Simulation summary

CaOF (C2/m) by optB88-vdW -> theoretical bandgap energy 3.4 eV
TbIr2Si2 (P4/nmm) by DFT-HSE06 -> theoretical bandgap energy 0.0 eV
LaYC2 (Pmn21) by DFT-r2SCAN -> theoretical bandgap energy 0.0 eV
ScMoF6 (Fm-3m) by DFT-HSE06 -> theoretical bandgap energy 4.0 eV
Ag2CdSiS3Se (Cm) by DFT-HSE06 -> theoretical bandgap energy 1.8 eV
Rb5Hg3F12 (P-62m) by DFT-HSE06 -> theoretical bandgap energy 0.0 eV
CaMn2O4 (P-1) by r²SCAN+U -> theoretical bandgap energy 2.1 eV
Dy2O3 (Ia-3) by B3LYP (remark: 4f levels left out) -> theoretical bandgap energy 5.8 eV [experiment: band gap 4.9 eV (optical edge)]